Calculated properties

Experiment gives NbFeO4 (phase not stated) a Néel temperature of 36.81 K (ceramic). r2SCAN+rVV10 fit to orders, Monte Carlo gives NbFeO4 (space group No. 18) (transition: Néel) a Néel temperature by the fit to orders of 413 K.
Experimentally, CoK2F4 (I4/mmm) has a Néel temperature of 107.8 K (K2NiF4 type). r2SCAN+U fit to orders, Monte Carlo gives K2NiF4-type CoK2F4 a Néel temperature by the fit to orders of 57 K.
r2SCAN+U fit to orders, Monte Carlo gives TcMnO3 (space group No. 161) (transition: Néel) a Néel temperature by the fit to orders of 440 K.
r2SCAN+U fit to orders, Monte Carlo gives NiZnLa2O5 (space group No. 46) (transition: Néel) a Néel temperature by the fit to orders of 220 K.
r2SCAN fit to orders, Monte Carlo predicts that Mn2ZnO3 (space group No. 115) (transition: Néel) has a Néel temperature by the fit to orders of 275 K.
r2SCAN+U fit to orders, Monte Carlo gives Cr2ScK4F12 (space group No. 43) (transition: Néel) a Néel temperature by the fit to orders of 58 K.
r2SCAN+U+rVV10 fit to orders, Monte Carlo gives CoNiTl2Cl6 (space group No. 123) (transition: Néel) a Néel temperature by the fit to orders of 284 K.
r2SCAN+U fit to orders, Monte Carlo gives CoCsF4 (space group No. 129) a Néel temperature by the fit to orders of 205 K.
Measurements on CrF2 (distorted rutile, P21/c) find a Néel temperature of 53 K (neutron diffraction). r2SCAN+U fit to orders, Monte Carlo predicts that CrF2 (space group No. 140) (transition: Néel) has a Néel temperature by the fit to orders of 309 K.
r2SCAN+U fit to orders, Monte Carlo predicts that CrFe3O6 (space group No. 155) (transition: Néel) has a Néel temperature by the fit to orders of 595 K.
r2SCAN+U fit to orders, Monte Carlo predicts that FeTlF4 (space group No. 15) (transition: Néel) has a Néel temperature by the fit to orders of 150 K.
r2SCAN+U fit to orders, Monte Carlo gives RbHgFeF6 (space group F-43m) (transition: Néel) a Néel temperature by the fit to orders of 20 K.
r2SCAN+U+rVV10 fit to orders, Monte Carlo predicts that Fe2OCl4 (space group No. 36) (transition: Néel) has a Néel temperature by the fit to orders of 34 K.
r2SCAN+U+rVV10 fit to orders, Monte Carlo predicts that Cs2CoCl5 (space group P4/mmm) has a Néel temperature by the fit to orders of 56 K.
In the lab, Sr2Mn2O5 (Pbam) shows a Néel temperature of 375 K (by neutron diffraction, on a powder). r2SCAN+U+rVV10 fit to orders, Monte Carlo gives Sr2Mn2O5 (space group Pbam) a Néel temperature by the fit to orders of 361 K.
r2SCAN fit to orders, Monte Carlo gives FeTlO2 (space group No. 155) (transition: Néel) a Néel temperature by the fit to orders of 1073 K.